[DFT-PBE] LaPb₃ (space group Pm3̄m, #221): density of states N(E) averaged over approximately EF ± 0.2 eV = 0.685 states/eV per atom
[DFT-PBEsol] PtAg (space group R3̄m, #166), lattice fixed to that of PtCu: density of states N(E) averaged over approximately EF ± 0.2 eV = 0.369 states/eV per atom, average vF = 8.538 10⁵ m/s
[RPBE] NbWMo2 (space group Fm-3m): density of states N(E) averaged over approximately EF ± 0.2 eV = 0.491 states/eV per atom, average vF = 6.931 10⁵ m/s
[LAK] SnGe₄Pb (space group I4̄m2, #119): density of states N(E) averaged over approximately EF ± 0.2 eV = 0.064 states/eV per atom
[DFT-r2SCAN] AlB2-type ScB2 (space group P6/mmm), +1.5% shear strain between [11-20] and [1-100]: density of states N(E) averaged over approximately EF ± 0.2 eV = 0.281 states/eV per atom, average vF = 6.303 10⁵ m/s, direction-averaged Drude plasma frequency = 5.605 eV, direction-averaged resistivity scaling figure of merit (ρ0λ) = 10.43 10⁻¹⁶ Ω m², energy relative to the unstrained structure = 1.659 meV per atom, τ = 3.521 GPa
[DFT-r2SCAN] TiTaC₂ (space group R3̄m, #166): density of states N(E) averaged over approximately EF ± 0.2 eV = 0.284 states/eV per atom, average vF = 7.136 10⁵ m/s, direction-averaged Drude plasma frequency = 6.330 eV, ab-plane unscreened plasma frequency = 6.276 eV, intraband plasma energy for polarisation parallel to the c axis = 6.436 eV, direction-averaged resistivity scaling figure of merit (ρ0λ) = 9.522 10⁻¹⁶ Ω m²
[DFT-PBE] AuAg (space group P4/mmm, #123): density of states N(E) averaged over approximately EF ± 0.2 eV = 0.236 states/eV per atom, average vF = 12.00 10⁵ m/s
[optB88-vdW] ScSe (space group P6₃/mmc, #194): density of states N(E) averaged over approximately EF ± 0.2 eV = 0.672 states/eV per atom, average vF = 3.610 10⁵ m/s
[DFT-r2SCAN] B1 NbC: density of states N(E) averaged over approximately EF ± 0.2 eV = 0.351 states/eV per atom, average vF = 8.425 10⁵ m/s
[DFT (LDA)] ZrTe₂ (space group P3̄m1, #164), sheet, 2 layers thick: density of states N(E) averaged over approximately EF ± 0.2 eV = 0.329 states/eV per atom
[DFT-PBEsol] TiVC₂ (space group P4/mmm, #123), lattice fixed to that of TiNbC₂: density of states N(E) averaged over approximately EF ± 0.2 eV = 0.493 states/eV per atom, average vF = 3.890 10⁵ m/s, direction-averaged Drude plasma frequency = 4.561 eV, ab-plane unscreened plasma frequency = 4.267 eV, intraband plasma energy for polarisation parallel to the c axis = 5.097 eV, direction-averaged resistivity scaling figure of merit (ρ0λ) = 10.16 10⁻¹⁶ Ω m²
[PBE+rVV10L] NbSSe (space group Pm, #6), sheet, 1-layer-thick film: density of states N(E) averaged over approximately EF ± 0.2 eV = 0.778 states/eV per atom
[PBE+D3(BJ)] SnTe2, sheet (remark: doubtful): density of states N(E) averaged over approximately EF ± 0.2 eV = 0.482 states/eV per atom
[DFT-r2SCAN] AgCd (space group Pm-3m): density of states N(E) averaged over approximately EF ± 0.2 eV = 0.241 states/eV per atom, average vF = 16.16 10⁵ m/s, direction-averaged Drude plasma frequency = 9.327 eV, direction-averaged resistivity scaling figure of merit (ρ0λ) = 9.028 10⁻¹⁶ Ω m²
[DFT-PBEsol] VP (space group P63/mmc), on the lattice of TiP: density of states N(E) averaged over approximately EF ± 0.2 eV = 1.128 states/eV per atom
[DFT-PBEsol] Hf₂Pd (space group I4/mmm, #139), lattice fixed to that of Hf₂Cu: density of states N(E) averaged over approximately EF ± 0.2 eV = 0.703 states/eV per atom, average vF = 4.158 10⁵ m/s, direction-averaged Drude plasma frequency = 4.729 eV, ab-plane unscreened plasma frequency = 4.656 eV, intraband plasma energy for polarisation parallel to the c axis = 4.871 eV, direction-averaged resistivity scaling figure of merit (ρ0λ) = 11.65 10⁻¹⁶ Ω m²
[revPBE] TiTaC (space group P3m1), on the lattice of TiWC: density of states N(E) averaged over approximately EF ± 0.2 eV = 0.880 states/eV per atom, average vF = 2.891 10⁵ m/s
[DFT-r2SCAN] RuIr (space group P-3m1): density of states N(E) averaged over approximately EF ± 0.2 eV = 0.836 states/eV per atom, average vF = 5.504 10⁵ m/s, direction-averaged Drude plasma frequency = 8.097 eV, ab-plane unscreened plasma frequency = 8.529 eV, intraband plasma energy for polarisation parallel to the c axis = 7.154 eV, direction-averaged resistivity scaling figure of merit (ρ0λ) = 5.171 10⁻¹⁶ Ω m²
[DFT-PBEsol] YGa₂ (space group P6/mmm, #191), +2.4% (0001) biaxial strain: density of states N(E) averaged over approximately EF ± 0.2 eV = 0.492 states/eV per atom, average vF = 5.871 10⁵ m/s, direction-averaged Drude plasma frequency = 4.893 eV, ab-plane unscreened plasma frequency = 4.825 eV, intraband plasma energy for polarisation parallel to the c axis = 5.025 eV, direction-averaged resistivity scaling figure of merit (ρ0λ) = 12.82 10⁻¹⁶ Ω m²
[DFT-r2SCAN] WCo2Al (space group P4/mmm): density of states N(E) averaged over approximately EF ± 0.2 eV = 0.358 states/eV per atom, average vF = 4.721 10⁵ m/s, Voigt–Reuss–Hill shear modulus = 154.3 GPa, E_VRH = 384.0 GPa, single-crystal elastic constant C11 = 487.6 GPa, single-crystal elastic constant C12 = 118.1 GPa
[DFT-PBEsol] cubic TaC: density of states N(E) averaged over approximately EF ± 0.2 eV = 0.313 states/eV per atom, average vF = 9.604 10⁵ m/s, direction-averaged Drude plasma frequency = 8.287 eV, direction-averaged resistivity scaling figure of merit (ρ0λ) = 6.963 10⁻¹⁶ Ω m² [experiment: plasma energy 7.9 eV (fit to optical phase data)]
[WC] α-Sn: density of states N(E) averaged over approximately EF ± 0.2 eV = 0.080 states/eV per atom
[DFT-PBEsol] B2 MgY (space group Pm3̄m, #221): density of states N(E) averaged over approximately EF ± 0.2 eV = 1.262 states/eV per atom, average vF = 3.015 10⁵ m/s, direction-averaged Drude plasma frequency = 3.794 eV, direction-averaged resistivity scaling figure of merit (ρ0λ) = 11.24 10⁻¹⁶ Ω m²
[LAK] vacancy-ordered double perovskite Cs2WCl6 (space group Fm-3m): density of states N(E) averaged over approximately EF ± 0.2 eV = 1.479 states/eV per atom
[DFT-PBE] AgCuAl (space group P3m1, #156): density of states N(E) averaged over approximately EF ± 0.2 eV = 0.301 states/eV per atom, average vF = 9.273 10⁵ m/s
[DFT-PBE] fcc La: density of states N(E) averaged over approximately EF ± 0.2 eV = 1.935 states/eV per atom, average vF = 3.920 10⁵ m/s, Voigt–Reuss–Hill shear modulus = 14.92 GPa, E_VRH = 37.35 GPa, single-crystal elastic constant C11 = 38.20 GPa, single-crystal elastic constant C12 = 18.49 GPa [experiment: C11 34.5 GPa (fcc, single crystal, 298 K, metastable fcc phase), C12 20.4 GPa (fcc, single crystal, 298 K, metastable fcc phase); La (P63/mmc): shear modulus 15.2 GPa (polycrystal, 298 K); La (hexagonal, P63/mmc): Young's modulus 37 GPa]
[WC] NbWCN (space group P3m1, #156): density of states N(E) averaged over approximately EF ± 0.2 eV = 0.248 states/eV per atom, average vF = 3.917 10⁵ m/s
[DFT (LDA)] HfTaTi2N4 (space group I-4m2): density of states N(E) averaged over approximately EF ± 0.2 eV = 0.412 states/eV per atom
[DFT-PBEsol] AlAg (space group P3m1, #156), lattice fixed to that of AlCu: density of states N(E) averaged over approximately EF ± 0.2 eV = 0.244 states/eV per atom, direction-averaged Drude plasma frequency = 6.560 eV, ab-plane unscreened plasma frequency = 6.576 eV, intraband plasma energy for polarisation parallel to the c axis = 6.530 eV, direction-averaged resistivity scaling figure of merit (ρ0λ) = 11.36 10⁻¹⁶ Ω m², ρλ figure of merit for basal-plane transport = 11.11 10⁻¹⁶ Ω m²
[DFT-PBE] AlB2-type NbB₂: density of states N(E) averaged over approximately EF ± 0.2 eV = 0.340 states/eV per atom, average vF = 8.169 10⁵ m/s
[DFT-PBEsol] hexagonal VB₂: density of states N(E) averaged over approximately EF ± 0.2 eV = 0.393 states/eV per atom, average vF = 5.021 10⁵ m/s, direction-averaged Drude plasma frequency = 6.166 eV, ab-plane unscreened plasma frequency = 5.883 eV, intraband plasma energy for polarisation parallel to the c axis = 6.696 eV, direction-averaged resistivity scaling figure of merit (ρ0λ) = 7.102 10⁻¹⁶ Ω m²
[DFT (LDA)] LaCu2 (space group P6/mmm), at 5 GPa: density of states N(E) averaged over approximately EF ± 0.2 eV = 0.604 states/eV per atom, average vF = 5.353 10⁵ m/s